Calculated properties

Fe₅Ni₆Zn (space group Immm, #71)
functional: DFT-r2SCAN
average volume per atom: 11.3 Å³/atom

Na₂Zn₂O₃ (space group P4₃2₁2, #96)
functional: DFT-r2SCAN
average volume per atom: 12.7 Å³/atom
expt.: Na2Zn2O3 (P21/c): volume 12.91 Å³/atom (diffraction)

Ag₃OsBr₆Cl₂ (space group C2/m, #12)
functional: r2SCAN+rVV10
average volume per atom: 26.3 Å³/atom

NbNi₂ (space group Cmcm, #63), under biaxial strain of +1.6% in the (001) plane
functional: DFT-r2SCAN
average volume per atom: 13.2 Å³/atom

Sr₂Cu₂CoAlO₇ (space group Ima2, #46)
functional: r2SCAN+U
average volume per atom: 12.2 Å³/atom

Cs2NaInAt6 (space group Fm-3m)
functional: r2SCAN+rVV10
average volume per atom: 46.4 Å³/atom

FeCo4Cu3 (space group Pmmm)
functional: EAM (force field)
average volume per atom: 11.4 Å³/atom

V2Os7C (space group P-3m1)
functional: DFT-r2SCAN
average volume per atom: 12.9 Å³/atom

SrMoF6 (space group R-3)
functional: DFT-PBEsol
average volume per atom: 20.5 Å³/atom

Y₄Te₇ (space group P4̄2m, #111)
functional: r2SCAN+rVV10
average volume per atom: 29.9 Å³/atom

2H-SiC (space group P6₃mc, #186), from an initial WZ structure
functional: r2SCAN-L
average volume per atom: 10.3 Å³/atom
expt.: volume 10.34 Å³/atom (diffraction)

V₂Fe (space group I4/mmm, #139)
functional: DFT-r2SCAN
remark: doubtful
average volume per atom: 12.6 Å³/atom

AlB2-type ZrB₂
functional: DFT (LDA)
average volume per atom: 9.9 Å³/atom
expt.: volume 10.18 Å³/atom (diffraction)

YSc2AlN4 (space group R-3m), +0.8% biaxial strain in the (10-10) plane
functional: r2SCAN+D3(BJ)-ATM
average volume per atom: 11.4 Å³/atom

Ag2BeSiTe4 (space group I-42m)
functional: DFT-HSE06
average volume per atom: 28.2 Å³/atom

Sc₂Se₃ (space group Pnma, #62)
functional: SevenNet-l3i5 (machine-learned potential)
average volume per atom: 21.7 Å³/atom

pyrite-type OsTe₂
functional: BEEF-vdW
average volume per atom: 22.9 Å³/atom
expt.: volume 21.81 Å³/atom (diffraction)

Gd₃VO₇ (space group C222₁, #20)
functional: DFT-r2SCAN
average volume per atom: 13.2 Å³/atom

SiH4 (space group I-43m)
functional: r2SCAN+D3(BJ)
remark: doubtful: two programs disagree under rev-vdW-DF2
average volume per atom: 12.8 Å³/atom

IrCo (space group P-3m1)
functional: DFT-PBEsol
average volume per atom: 12.5 Å³/atom

CaCo₂Si₂N (space group I4/mmm, #139)
functional: DFT-r2SCAN
average volume per atom: 13.5 Å³/atom

K₂NpHfO₆ (space group Fm3̄m, #225)
functional: DFT-r2SCAN
average volume per atom: 14.3 Å³/atom

UIr (space group P2₁/c, #14), uniaxial [010] strain of +1.5%
functional: DFT-PBEsol
average volume per atom: 19.6 Å³/atom
expt.: unstrained UIr (P21): volume 20.57 Å³/atom (diffraction)

UO3 (space group I41/amd)
functional: DFT-r2SCAN
average volume per atom: 15.0 Å³/atom
expt.: UO3 (Pm-3m): volume 18.06 Å³/atom (diffraction)